{"compound": "alpha-Mn2SiO4", "method": "r2SCAN", "rigidity modulus μ of the isotropic aggregate [GPa]": 51.1, "polycrystalline Poisson's ratio ν": 0.325, "elastic stiffness constant C11 [GPa]": 162, "elastic stiffness constant C12 [GPa]": 92.2, "elastic stiffness constant C13 [GPa]": 87.2, "elastic stiffness constant C33 [GPa]": 254, "measured": "shear modulus = 53.1 GPa (single crystal, 295 K, Brillouin spectroscopy), Poisson's ratio = 0.314 (olivine, single crystal, 298 K, Hill average of single-crystal constants, resonance)"}
{"compound": "spinel ZnGa2O4", "space_group": "Fd-3m", "method": "vdW-DF2", "rigidity modulus μ of the isotropic aggregate [GPa]": 72.9, "aggregate Young's modulus [GPa]": 188, "polycrystalline Poisson's ratio ν": 0.289, "elastic stiffness constant C11 [GPa]": 207, "elastic stiffness constant C12 [GPa]": 119, "elastic stiffness constant C13 [GPa]": 119, "measured": "Young's modulus = 227 GPa (polycrystal)"}
{"compound": "CrOCl", "space_group": "Pmmn", "method": "r2SCAN+U+rVV10", "rigidity modulus μ of the isotropic aggregate [GPa]": 35.7, "aggregate Young's modulus [GPa]": 86.6, "polycrystalline Poisson's ratio ν": 0.212, "elastic stiffness constant C11 [GPa]": 194, "elastic stiffness constant C12 [GPa]": 34.7, "elastic stiffness constant C13 [GPa]": 16.3}
{"compound": "Zr2InC MAX phase", "method": "B3LYP", "rigidity modulus μ of the isotropic aggregate [GPa]": 81.8, "aggregate Young's modulus [GPa]": 200, "polycrystalline Poisson's ratio ν": 0.221, "elastic stiffness constant C11 [GPa]": 251, "elastic stiffness constant C12 [GPa]": 65.1, "elastic stiffness constant C13 [GPa]": 56.3}